Computed values

Ni2Ba3O6 [I4/mmm] (-1.6% biaxial strain in the (100) plane) was studied in PBEsol (remark: doubtful), where its volume equals 14 Å³ per atom.
Cu2Ni8Mn [C2/m] was studied in PET-OMat-S (machine-learned potential), where its volume equals 11 Å³ per atom.
Co3ScSi2 [C2/m] was studied in r2SCAN, where its volume equals 13 Å³ per atom.
Within r2SCAN, Hf7AlN8 [P3m1] is found to have a volume of 12 Å³ per atom.
Experiment gives PdS (P42/m) a volume of 17.07 Å³/atom (diffraction). vysotskite (PdS) [P42/m] was studied in rVV10, where its volume equals 18 Å³ per atom.
Ni7Sc4Ge6 [Im-3m] was studied in r2SCAN, where its volume equals 14 Å³ per atom.
HfCuF6 [R-3] was studied in PBEsol, where its volume equals 15 Å³ per atom.
Within HSE06, La2BaS4 [I-42d] is found to have a volume of 25 Å³ per atom.